Computed values

Formula; Symmetry; Case; Method; Result; experiment
vanadium dioxide; I4/m, No. 87; -; r²SCAN+U; computed band gap 1.00 eV; VO2 (monoclinic M1, P21/c): band gap = 0.6 eV
Sr2MgSbAs; Cmc2_1, No. 36; -; r²SCAN+rVV10; bulk modulus 41 GPa; -
Sc3As2S; P-3m1, No. 164; (10-10) slab, top layer Sc (out of ScAs), then As (out of ScAs) and ScS; DFT-r2SCAN; work function 2.70 eV; -
MgMn3F8; Pm-3m; -; r²SCAN+U; field gradient's asymmetry (F) 0.48; -